| formula | symmetry | method | result | measured |
|---|---|---|---|---|
| FeAu | P4/mmm | r²SCAN | site-projected magnetic moment of Fe 3.21 μ_B; site-projected magnetic moment of Au 0.04 μ_B | FeAu (P4/mmm): ordered moment 2.5 μB (film, for Fe); FeAu (alloy, Fm-3m): ordered moment 0.2 μB (for Au, XMCD at the Au L3) |
| C20H32Cl2MnN4O12 | P-1 | r²SCAN+rVV10 | site-projected magnetic moment of Mn 4.25 μ_B | - |
| AgY3C | Pm-3m | r²SCAN | site-projected magnetic moment of Y 0.11 μ_B; site-projected magnetic moment of Ag 0.21 μ_B | - |
| CoTi4Se8 | C2/m | r²SCAN | site-projected magnetic moment of Co 1.90 μ_B | - |
| IrNi2Fe | P4/mmm | r²SCAN | site-projected magnetic moment of Fe 3.23 μ_B; site-projected magnetic moment of Ni 0.86 μ_B; site-projected magnetic moment of Ir 0.61 μ_B | - |
| Tl2CrPaS4 | P2/m | r²SCAN | site-projected magnetic moment of Cr 3.46 μ_B; site-projected magnetic moment of Pa 0.74 μ_B | - |
| MnZnCa2O5 | Cmc2_1 | r²SCAN+U | site-projected magnetic moment of Mn 2.69 μ_B | - |
| HfCe3Li3Se8 | R-3m | r²SCAN+rVV10 | site-projected magnetic moment of Ce 1.01 μ_B | - |